KNbO3 (Amm2, 10 atoms per cell, diffraction) was studied experimentally, and its unit cell volume equals 129.4 Å³. Li2WO4 (C2/c, 28 atoms per cell, diffraction) was studied experimentally, and its unit cell volume equals 290 Å³. Sr2FeReO6 (rock-salt-ordered double perovskite, I4/m, 20 atoms per cell) was studied experimentally, and its unit cell volume equals 244.3 Å³. As measured, CaMn4Cu3O12 (Im-3, Z = 2, diffraction) is found to have a unit cell volume of 379.7 Å³. As measured, BiI (C2/m, Z = 16, diffraction) is found to have a unit cell volume of 1258 Å³. As measured, H2PbC2O4 (P212121, 36 atoms per cell, 297 K, diffraction) is found to have a unit cell volume of 423.9 Å³. As measured, SrFeO3 (cubic perovskite, Pm-3m, 5 atoms per cell) is found to have a unit cell volume of 57.11 Å³. As measured, C8H9NO6 (Pc, 48 atoms per cell, 298 K, diffraction) is found to have a unit cell volume of 454 Å³.